First-principles data

[r²SCAN] triclinic Au5LaS4 (space group P-1): volume = 23.5 Å³/atom
[r2SCAN+rVV10] hexagonal BaIn2P2 (space group P6_3/mmc): volume = 27.7 Å³/atom [experiment: BaIn2P2 (P21/m): volume 26.92 Å³/atom (90 K, diffraction)]
[PET-MAD-S 1.6+D3(BJ) (machine-learned potential)] hexagonal ZnSe (space group P6_3mc): volume = 22.3 Å³/atom [experiment: ZnSe (F-43m): volume 22.76 Å³/atom (diffraction)]
[HSE06+D3] orthorhombic PbThO4 (space group Pca2_1): volume = 13.8 Å³/atom
[r²SCAN] tetragonal ordered Mg0.2Zn0.8Te (space group I-4m2): volume = 29.6 Å³/atom
[GGA-PBE] chalcopyrite ZnSnP2 (space group I-42d): volume = 23.2 Å³/atom
[PET-MAD-S 1.6 (machine-learned potential)] cubic TiIrHgAl (space group F-43m): volume = 16.0 Å³/atom
[PET-OMat-S (machine-learned potential)] trigonal MgIr2Sn2 (space group P-3m1): volume = 19.3 Å³/atom
[vdW-DF3-opt2] trigonal NbPt2S3Se3 (space group P3m1): volume = 20.0 Å³/atom
[r²SCAN] orthorhombic Mg6AlSn (space group Amm2): volume = 21.6 Å³/atom
[PET-OMat-S (machine-learned potential)] orthorhombic VAu2 (space group Cmcm) (remark: doubtful): volume = 16.7 Å³/atom [experiment: volume 15.93 Å³/atom (diffraction)]
[HSE06+D3] β-GaSe (space group P6_3/mmc), [1-100] axis strained uniaxially by -1.5%: volume = 24.9 Å³/atom [experiment: unstrained GaSe (P63/mmc): volume 24.24 Å³/atom (diffraction)]
[r²SCAN] trigonal BaAg2MgV2O8 (space group P-3): volume = 13.5 Å³/atom
[r²SCAN] tetragonal Sr2Pt4ZnSb3 (space group P-4m2): volume = 22.4 Å³/atom
[PET-OMAD-S (machine-learned potential)] rhombohedral Ca2Pt3Cu (space group R-3m): volume = 17.7 Å³/atom
[r²SCAN] LiBiSi2O6 (space group C2/c): volume = 12.9 Å³/atom
[GGA-PBEsol] La6LuScO2 (space group Fm-3m), -1% biaxial strain in the (001) plane: volume = 25.5 Å³/atom
[r²SCAN] La0.125Sc0.875VO4 (space group I41/amd), random alloy: volume = 12.2 Å³/atom
[r2SCAN+U+rVV10] tetragonal Rb2InVBr6 (space group I4/m): volume = 31.7 Å³/atom
[r²SCAN] monoclinic Y3Au7Si4 (space group C2/m): volume = 18.6 Å³/atom
[r2SCAN+rVV10] trigonal CsTbSnI6 (space group P312): volume = 49.3 Å³/atom
[r2SCAN+rVV10] monoclinic LiAg2IrF8 (space group P2/m): volume = 13.7 Å³/atom
[GGA-PBEsol] monoclinic InCrO2 (space group C2/m), biaxial ε_∥ = +0.75%, (010) plane: volume = 12.5 Å³/atom
[SevenNet-0 (machine-learned potential)] trigonal Th2NBiO (space group P3m1): volume = 22.9 Å³/atom
[r²SCAN] orthorhombic ordered NbMo0.5W0.5PtAl5 (space group Fmm2), at 7.5 GPa: volume = 14.6 Å³/atom
[rev-vdW-DF2] monoclinic HfSn3S4Se2Te2 (space group Cm): volume = 26.5 Å³/atom
[HSE] SrHg2Sn2 (space group P21/m): volume = 28.6 Å³/atom
[PBEsol+D3] tetragonal KGaGeO4 (space group I-4): volume = 15.9 Å³/atom
[GFN1-xTB (tight binding)] Al4GaPAs4 (space group R3m): volume = 21.9 Å³/atom
[r2SCAN+D3(BJ)] orthorhombic B3Sb2P (space group Cmc2_1): volume = 15.4 Å³/atom
[GGA-PBEsol] hexagonal BaAg4Cd (space group P6/mmm): volume = 23.6 Å³/atom
[r²SCAN] monoclinic HfTi2Pd4As4 (space group Pm): volume = 17.2 Å³/atom